Simulation summary

formula & space group & case & theory & remark & result & measured \\
\hline
Fe2TiO4 & C2/c & at 300 K & r2SCAN+U & - & 50% thermal conductivity accumulation frequency 59 cm^-1; 90% thermal conductivity accumulation frequency 187 cm^-1 & - \\
rhombohedral CsTlV$_{2}$Br$_{8}$ (cesium thallium vanadium bromide) & R$\bar{3}$, No. 148 & - & r2SCAN+U+rVV10 & - & calculated smallest direct gap 1.96 eV; calculated SOC-corrected band gap 1.90 eV & - \\
monoclinic Ni$_{3}$SnTe$_{5}$ (nickel tin telluride) & P2/m, No. 10 & - & r2SCAN & - & average atomic basin volume of nickel from Bader analysis 13.3 Å3; average atomic basin volume of tin from Bader analysis 23.4 Å3; average atomic basin volume of tellurium from Bader analysis 27.8 Å3 & - \\
orthorhombic Ca-Ag-Zn compound Ca$_{2}$AgZn$_{3}$ & Fmmm, No. 69 & - & r2SCAN & - & Drude plasma frequency 5.12 eV; square root of the mean-square Fermi velocity 7.22 ×10⁵ m/s; product of resistivity and mean free path 14.8 ×10⁻¹⁶ Ω m²; minimum plasma energy ħω_p 4.80 eV; highest plasma frequency ω$_{p}$ in any direction 5.28 eV; ρλ product along the best axis 13.7 ×10⁻¹⁶ Ω m² & - \\
rutile MgF2 & P42/mnm & O on F's site, in the growth that favours it most & r2SCAN with HSE06 band edges & - & formation energy (E$_{F}$ = E$_{g}$/2) 1.57 eV & - \\
monoclinic AgAuS (silver gold sulfide) & P2$_{1}$/m, No. 11 & - & r2SCAN+D3(BJ) & - & average volume per atom 21.9 Å3/atom & - \\
rhombohedral SRO (SrRuO$_{3}$) & R$\bar{3}$c, No. 167 & - & r2SCAN & - & ΔH$_{f}$ -2.05 eV per atom & - \\
tetragonal Ir-Pt-Ni compound Ir$_{2}$PtNi & P4/mmm, No. 123 & - & MACE-MPA-0 (machine-learned potential) & - & lowest zone-center optical phonon frequency (negative if imaginary) 88.97 cm^-1 & - \\
LiIO3 & P63 & - & r2SCAN & - & electron occupation of the 5p subshell per iodine atom 2.2; occupied I 5p band center relative to the valence band maximum -4.71 eV; electron occupation of the 2p subshell per oxygen atom 5.0; occupied O 2p band center relative to the valence band maximum -1.98 eV & - \\
monoclinic La$_{2}$B$_{8}$O$_{15}$ & P2/c, No. 13 & - & HSE06 & - & calculated smallest direct gap 7.12 eV; calculated SOC-corrected band gap 7.06 eV & - \\
orthorhombic BaPdSnSb (barium palladium tin antimonide) & Cmcm, No. 63 & - & r2SCAN+rVV10 & - & EFG V$_{zz}$ (Ba) 3.22 ×10²¹ V/m²; Ba quadrupolar asymmetry parameter η$_{Q}$ 0.25; magnitude of the Ba quadrupole coupling constant 18.3 MHz; highest NQR transition frequency for Ba 9.27 MHz; EFG V$_{zz}$ (Pd) 0.59 ×10²¹ V/m²; Pd quadrupolar asymmetry parameter η$_{Q}$ 0.04 & - \\
wurtzite AlN & P63mc & Si on Al's site next to Y on Al's site & PBE0 & - & binding energy for $\mathrm{Si_{Al}}^{•}$ + $\mathrm{Y_{Al}}^{×}$ → ($\mathrm{Si_{Al}}$–$\mathrm{Y_{Al}}$)$^{•}$ (positive means attraction) 0.13 eV; binding energy for $\mathrm{Si_{Al}}$′ + $\mathrm{Y_{Al}}^{×}$ → ($\mathrm{Si_{Al}}$–$\mathrm{Y_{Al}}$)′ (positive means attraction) 0.59 eV & - \\
gallium antimonide-I & - & - & r2SCAN+D3(BJ) & - & calculated largest gap near E$_{F}$ 0.536 eV; calculated HOMO-LUMO energy gap ΔE$_{HL}$ 0.536 eV & band gap 0.7 eV (zincblende, 300 K) \\
LaCuSnSe3 & P21/m & electrons & r2SCAN+SOC & The undoped crystal's own electrons and holes change the coefficient by 10 μV/K or more up to 10¹⁸ per cm³ at 900 K, and the second set's often at heavier doping and lower temperature too. Those values hang on the gap, and on giving electrons and holes the same relaxation time. r2SCAN usually makes a gap too narrow & thermopower S with 1e+18 carriers/cm³ at 600 K -586 μV K⁻¹; thermopower S with 1e+19 carriers/cm³ at 600 K -388 μV K⁻¹; thermopower S with 1e+20 carriers/cm³ at 600 K -200 μV K⁻¹; thermopower S with 1e+21 carriers/cm³ at 600 K -60 μV K⁻¹ & - \\
tetragonal Ba$_{2}$SeF$_{2}$ & I4/mmm, No. 139 & at 300 K & r2SCAN+rVV10 & - & 50% thermal conductivity accumulation frequency 57 cm^-1; 90% thermal conductivity accumulation frequency 224 cm^-1 & - \\
monoclinic SrZn$_{2}$F$_{6}$ (strontium zinc fluoride) & C2/m, No. 12 & - & r2SCAN & - & effective electron mass in the a direction 0.54 m₀; electron effective mass along [010] 0.55 m₀; electron effective mass perpendicular to the ab plane 0.59 m₀ & - \\
orthorhombic CsPbBr$_{3}$(010) with a cubic Li$_{2}$S(110) overlayer, fit 2 & - & - & r2SCAN+rVV10 with HSE06 band edges & - & E$_{v}$(film) - E$_{v}$(substrate) -0.754 eV; E$_{c}$(film) - E$_{c}$(substrate) 1.90 eV & - \\
Sr2Cu4GeAs3 & P-4m2 & - & r2SCAN & - & closest Cu–As contact distance 2.46 angstrom; closest Cu–Ge contact distance 2.51 angstrom; closest Sr–As contact distance 3.21 angstrom & - \\
ZrIr & Cmcm & (001) surface, 4.3 Å film & r2SCAN & - & WF 3.89 eV & - \\
monoclinic Sn$_{6}$As$_{4}$OS(001) surface & Cm, No. 8 & - & r2SCAN & - & surface energy per unit area 0.25 J m-2 & - \\
rhombohedral La$_{2}$OSeF$_{2}$ & R$\bar{3}$m, No. 166 & n-type conduction & HSE06+SOC & - & thermopower S with 1e+18 carriers/cm³ at 300 K -576 μV K⁻¹; thermopower S with 1e+19 carriers/cm³ at 300 K -377 μV K⁻¹; thermopower S with 1e+20 carriers/cm³ at 300 K -181 μV K⁻¹; thermopower S with 1e+21 carriers/cm³ at 300 K -36 μV K⁻¹ & - \\
PuB12 & Fm-3m & - & r2SCAN & - & total magnetic moment per atom 0.00 μ_B/atom & - \\
cubic Mg-Zr-Cu compound Mg$_{3}$ZrCu$_{4}$ & Im$\bar{3}$m, No. 229 & - & r2SCAN & - & DOS near E$_{F}$ (about ±0.2 eV) 0.750 states/eV per atom & - \\
La3MgGaSe7 & P63 & - & r2SCAN+rVV10 & - & B/G ratio 2.02; longitudinal sound velocity 3.90 km s⁻¹; shear sound velocity 2.13 km s⁻¹; Debye velocity 2.38 km s⁻¹; Debye temperature θ$_{D}$ 239 K; theoretical minimum κ$_{L}$ 0.52 W/m-K & - \\
orthorhombic BaTiO$_{3}$(010) covered by rutile IrO$_{2}$(100), fit 3 & - & - & r2SCAN+rVV10 & this method failed a lab check: work of separation & work of interfacial separation 1.94 J m-2 & - \\
hexagonal Mg$_{3}$IrAl$_{3}$Si$_{2}$ (magnesium iridium aluminum silicide) & P$\bar{6}$2m, No. 189 & - & r2SCAN & - & DOS at E$_{F}$ 0.43 per eV per atom & - \\
bcc indium & - & - & PBEsol & - & average volume per atom 25.7 Å3/atom & In (I4/mmm): volume 25.49 Å³/atom (diffraction) \\
TlCm3O6 & Cmc21 & - & r2SCAN & - & average electron effective mass 0.45 m₀ & - \\
ahlfeldite (NiSeO$_{3}$·2H$_{2}$O) & - & - & r2SCAN+U & - & B/G ratio 2.01; longitudinal sound velocity 5.10 km s⁻¹; shear sound velocity 2.79 km s⁻¹; Debye velocity 3.11 km s⁻¹; Debye temperature θ$_{D}$ 437 K; theoretical minimum κ$_{L}$ 1.3 W/m-K & - \\
polar orthorhombic zirconium dioxide & - & $\mathrm{Cr_{Zr}}$ & r2SCAN with HSE06 band edges & - & (1−/2−) CTL above the VBM 4.44 eV; (1−/2−) CTL below the CBM 1.06 eV & - \\
orthorhombic Zr-Pd-Cu compound ZrPd$_{2}$Cu & Pmmn, No. 59 & - & r2SCAN & - & average Bader charge of Zr 1.75 e; average Bader charge of Pd -0.77 e; average Bader charge of Cu -0.20 e & - \\
tetragonal MgTaN$_{2}$ (magnesium tantalum nitride) & I4$_{1}$/amd, No. 141 & - & r2SCAN & - & CIELAB lightness L* 74; a* coordinate in CIELAB color space 16; CIELAB b* (+ yellow, − blue) 38; CIELAB chroma C* 42 & - \\